Computed values

QSGW with the vertex gives rhombohedral cesium iodate (#160) (at the r2SCAN geometry) a theoretical band gap of 6.03 eV. Measurements on it find a band gap of 4.2 eV (powder).
r²SCAN shifted to the HSE06 gap + spin-orbit coupling gives Ag3Bi7S12 (C2/m) a refractive index at 589 nm (at 6° from c) of 3.98, a refractive index at 589 nm (nearly perpendicular to the bc plane) of 4.46 and a refractive index at 589 nm (along b) of 4.94.
DFT (PBEsol) predicts that Ta2Co (I4/mcm) has a bulk modulus of 240 GPa.
HSE06 + spin-orbit coupling predicts that tetragonal Hf2Ni2AlSb (#122) has a undoped conductivity over relaxation time (a, 300 K) of 2.9e-05 ×10¹⁸ per Ω m s, a undoped conductivity over relaxation time (a, 600 K) of 0.034 ×10¹⁸ per Ω m s, a undoped conductivity over relaxation time (a, 900 K) of 0.48 ×10¹⁸ per Ω m s, a undoped conductivity over relaxation time (c, 300 K) of 1.6e-05 ×10¹⁸ per Ω m s, a undoped conductivity over relaxation time (c, 600 K) of 0.025 ×10¹⁸ per Ω m s and a undoped conductivity over relaxation time (c, 900 K) of 0.38 ×10¹⁸ per Ω m s.
DFT-LDA predicts that tetragonal Be2Mg2STe3 (#115) has a lowest optical phonon at the zone centre (negative if imaginary) of 29.81 cm⁻¹.
DFT (r2SCAN) gives cubic Co2IrSi (#216) a permittivity at 633 nm (ε1) of 14 and a permittivity at 633 nm (ε2) of 16.
DFT (PBEsol) gives AgAlS2 (R-3m) (remark: without LO-TO splitting) a top optical phonon of 465 cm⁻¹.
r²SCAN+rVV10 shifted to the HSE06 gap predicts that rhombohedral TlAgCa2Cl6 (#146) has a refractive index at long wavelengths of 1.81, an electronic permittivity of 3.26, a refractive index at 589 nm of 1.84, a birefringence at long wavelengths of 0.028, a birefringence at 589 nm of 0.030 and a Abbe number of 33.